* hexagonal B1 O3 P1 Sr3 [#194]: an estimate of Ce³⁺'s light (PBEsol ΔSCF and a learned potential's force constants) estimated Stokes shift for trivalent cerium 0.21 eV, estimated spectral width of each of the two luminescence bands of trivalent cerium at 300 K 187 meV
* rhombohedral I6 La1 Lu1 [#146]: an estimate of Ce³⁺'s light (r2SCAN+U ΔSCF and a learned potential's force constants) estimated Stokes shift for trivalent cerium 0.09 eV, estimated spectral width of each of the two luminescence bands of trivalent cerium at 300 K 115 meV